{"compound": "2H-MoTe2", "expt.": "electronic permittivity 20.3 (2H, in the basal plane, infrared reflectivity), refractive index 4.84 (2H, at 1550 nm, in the basal plane, spectroscopic ellipsometry), size of the birefringence 1.54 (roughly, negative, for light of 1,550 nm, by spectroscopic ellipsometry, on exfoliated multilayer flakes)", "method": "r²SCAN and r²SCAN+rVV10", "electronic permittivity": 15.5, "ionic permittivity": 1.12, "refractive index": 3.93, "birefringence": 1.380, "reflectance below the gap": 0.353, "electronic polarisability [Å³ per formula unit]": 15.2}
{"compound": "gamma′-V2O5", "expt.": "V2O5 (Pmmn): electronic permittivity 4, refractive index 2.42", "method": "HSE06", "electronic permittivity": 4.51, "refractive index": 2.12, "birefringence": 0.377, "reflectance below the gap": 0.129, "electronic polarisability [Å³ per formula unit]": 12.4}
{"compound": "O23 Rb6 Si10", "space_group": "Amm2, no. 38", "method": "r2SCAN", "electronic permittivity": 2.37, "ionic permittivity": 4.09, "refractive index": 1.54, "birefringence": 0.006, "reflectance below the gap": 0.045, "electronic polarisability [Å³ per formula unit]": 46.0}
{"compound": "O4 Sc1 V1", "space_group": "Cmcm, no. 63", "method": "HSE06", "electronic permittivity": 3.81, "refractive index": 1.95, "birefringence": 0.049, "reflectance below the gap": 0.104, "electronic polarisability [Å³ per formula unit]": 9.01}
{"compound": "Ag1 Bi1 S4 Zr1", "space_group": "Imma, no. 74", "method": "r2SCAN", "electronic permittivity": 9.19, "ionic permittivity": 24.1, "refractive index": 3.03, "birefringence": 0.143, "reflectance below the gap": 0.254, "electronic polarisability [Å³ per formula unit]": 29.7}
{"compound": "Ga1 P1 S2 Se2", "space_group": "P1, no. 1", "method": "r²SCAN and r²SCAN+rVV10", "electronic permittivity": 6.01, "ionic permittivity": 2.71, "refractive index": 2.45, "birefringence": 0.109, "reflectance below the gap": 0.177, "electronic polarisability [Å³ per formula unit]": 21.5}
{"compound": "BaGa2Se2S2", "space_group": "Cccm", "method": "HSE06", "electronic permittivity": 4.93, "refractive index": 2.22, "birefringence": 0.273, "reflectance below the gap": 0.143, "electronic polarisability [Å³ per formula unit]": 25.7}
{"compound": "gugiaite (Ca2BeSi2O7)", "expt.": "refractive index 1.664 (gugiaite, at 589 nm, single value)", "method": "r2SCAN", "electronic permittivity": 2.85, "ionic permittivity": 5.42, "refractive index": 1.69, "birefringence": 0.013, "reflectance below the gap": 0.066, "electronic polarisability [Å³ per formula unit]": 12.5}
{"compound": "Ca1 La2 Te4", "space_group": "I-42d, no. 122", "method": "r²SCAN and r²SCAN+rVV10", "electronic permittivity": 9.63, "ionic permittivity": 11.7, "refractive index": 3.10, "birefringence": 0.020, "reflectance below the gap": 0.263, "electronic polarisability [Å³ per formula unit]": 39.7}
{"compound": "Co(VO)2(PO4)2·4H2O", "space_group": "P-1, no. 2", "method": "HSE06", "electronic permittivity": 2.81, "refractive index": 1.68, "birefringence": 0.011, "reflectance below the gap": 0.064, "electronic polarisability [Å³ per formula unit]": 23.5}
{"compound": "B3 Li1 N6 Sr4", "space_group": "Im-3m, no. 229", "method": "HSE06", "electronic permittivity": 3.77, "refractive index": 1.94, "birefringence": 0.000, "reflectance below the gap": 0.102, "electronic polarisability [Å³ per formula unit]": 23.6}
{"compound": "w-AlN", "expt.": "electronic permittivity 4.6, refractive index 2.2 (wurtzite, 300 K)", "method": "HSE06", "electronic permittivity": 4.15, "refractive index": 2.04, "birefringence": 0.044, "reflectance below the gap": 0.117, "electronic polarisability [Å³ per formula unit]": 2.54}
{"compound": "Ba1 Pd1 Te1", "space_group": "P63/mmc, no. 194", "method": "r²SCAN and r²SCAN+rVV10", "electronic permittivity": 11.1, "ionic permittivity": 5.11, "refractive index": 3.33, "birefringence": 0.831, "reflectance below the gap": 0.290, "electronic polarisability [Å³ per formula unit]": 15.9}
{"compound": "LiCu(SO4)F", "space_group": "C2/c", "method": "r²SCAN and HSE06", "electronic permittivity": 2.65, "ionic permittivity": 6.35, "refractive index": 1.63, "birefringence": 0.148, "reflectance below the gap": 0.057, "electronic polarisability [Å³ per formula unit]": 7.42}
{"compound": "Na3OsO4(OH)2", "space_group": "P21/m", "method": "r²SCAN and HSE06", "electronic permittivity": 2.98, "ionic permittivity": 4.94, "refractive index": 1.73, "birefringence": 0.097, "reflectance below the gap": 0.071, "electronic polarisability [Å³ per formula unit]": 13.0}
{"compound": "Ba3 F12 Y2", "space_group": "P4/mbm, no. 127", "method": "HSE06", "electronic permittivity": 2.33, "refractive index": 1.53, "birefringence": 0.002, "reflectance below the gap": 0.043, "electronic polarisability [Å³ per formula unit]": 19.5}
{"compound": "Dy1 I1 S1", "space_group": "Pmmn, no. 59", "method": "HSE06", "electronic permittivity": 4.42, "refractive index": 2.10, "birefringence": 0.203, "reflectance below the gap": 0.126, "electronic polarisability [Å³ per formula unit]": 12.9}
{"compound": "FeAs2", "space_group": "Pnnm", "method": "HSE06", "electronic permittivity": 16.7, "refractive index": 4.09, "birefringence": 0.071, "reflectance below the gap": 0.368, "electronic polarisability [Å³ per formula unit]": 9.02}
{"compound": "F3 Ga1", "space_group": "Cmcm, no. 63", "expt.": "F3 Ga1 (R-3c): refractive index 1.457 (at 589 nm, only one index listed)", "method": "r2SCAN", "electronic permittivity": 2.03, "ionic permittivity": 3.19, "refractive index": 1.42, "birefringence": 0.010, "reflectance below the gap": 0.031, "electronic polarisability [Å³ per formula unit]": 3.28}
{"compound": "Ca1 Fe1 O5 Ta1", "space_group": "C2/c, no. 15", "method": "HSE06", "electronic permittivity": 4.12, "refractive index": 2.03, "birefringence": 0.073, "reflectance below the gap": 0.116, "electronic polarisability [Å³ per formula unit]": 12.9}
{"compound": "Nd1 Rb1 S2", "space_group": "R-3m, no. 166", "method": "r²SCAN and r²SCAN+rVV10", "electronic permittivity": 4.54, "ionic permittivity": 7.36, "refractive index": 2.13, "birefringence": 0.253, "reflectance below the gap": 0.131, "electronic polarisability [Å³ per formula unit]": 15.0}
{"compound": "Cr1 F6 K1", "space_group": "R-3, no. 148", "method": "r²SCAN+U and HSE06", "remark": "has imaginary modes", "electronic permittivity": 2.41, "refractive index": 1.55, "birefringence": 0.017, "reflectance below the gap": 0.047, "electronic polarisability [Å³ per formula unit]": 8.42, "highest polar longitudinal frequency [cm-1]": 757}
{"compound": "Hf3 S8 Ti1", "space_group": "R-3m, no. 166", "method": "HSE06", "electronic permittivity": 7.49, "refractive index": 2.74, "birefringence": 0.886, "reflectance below the gap": 0.216, "electronic polarisability [Å³ per formula unit]": 43.5}
{"compound": "LaAu(CO3)2", "space_group": "C2/c", "method": "r2SCAN", "electronic permittivity": 3.20, "ionic permittivity": 5.31, "refractive index": 1.79, "birefringence": 0.169, "reflectance below the gap": 0.080, "electronic polarisability [Å³ per formula unit]": 14.6}
{"compound": "Sr-åkermanite (Sr2MgSi2O7)", "method": "r2SCAN", "electronic permittivity": 2.71, "ionic permittivity": 5.12, "refractive index": 1.65, "birefringence": 0.013, "reflectance below the gap": 0.060, "electronic polarisability [Å³ per formula unit]": 14.4}
{"compound": "Ca2 Mo1 O4", "space_group": "Pbca, no. 61", "method": "r²SCAN+U and HSE06", "electronic permittivity": 4.50, "ionic permittivity": 11.0, "refractive index": 2.12, "birefringence": 0.139, "reflectance below the gap": 0.129, "electronic polarisability [Å³ per formula unit]": 11.9}
{"compound": "Cr1 Fe3 O8 Zn2", "space_group": "R-3m, no. 166", "method": "r²SCAN+U and HSE06", "electronic permittivity": 4.65, "ionic permittivity": 8.78, "refractive index": 2.16, "birefringence": 0.013, "reflectance below the gap": 0.134, "electronic polarisability [Å³ per formula unit]": 19.5}
{"compound": "LaBiO4", "space_group": "I41/a", "method": "HSE06", "electronic permittivity": 4.55, "refractive index": 2.13, "birefringence": 0.043, "reflectance below the gap": 0.131, "electronic polarisability [Å³ per formula unit]": 11.6}
{"compound": "YScN2", "space_group": "P4/mmm", "method": "r2SCAN", "remark": "has imaginary modes", "electronic permittivity": 10.5, "refractive index": 3.23, "birefringence": 0.064, "reflectance below the gap": 0.278, "electronic polarisability [Å³ per formula unit]": 9.52, "highest polar longitudinal frequency [cm-1]": 621}
{"compound": "Ba2 O8 Si3", "space_group": "P21, no. 4", "expt.": "Ba2 O8 Si3 (P21/c): refractive index 1.62 (at 589 nm, least principal value)", "method": "HSE06", "electronic permittivity": 2.61, "refractive index": 1.61, "birefringence": 0.024, "reflectance below the gap": 0.055, "electronic polarisability [Å³ per formula unit]": 17.0}
{"compound": "Bi2 Cl7 Tl1", "space_group": "P-1, no. 2", "method": "HSE06", "electronic permittivity": 4.12, "refractive index": 2.03, "birefringence": 0.087, "reflectance below the gap": 0.116, "electronic polarisability [Å³ per formula unit]": 34.7}
{"compound": "F2 O1 Si1", "space_group": "Pbcm, no. 57", "method": "HSE06", "electronic permittivity": 1.95, "refractive index": 1.40, "birefringence": 0.057, "reflectance below the gap": 0.027, "electronic polarisability [Å³ per formula unit]": 2.98}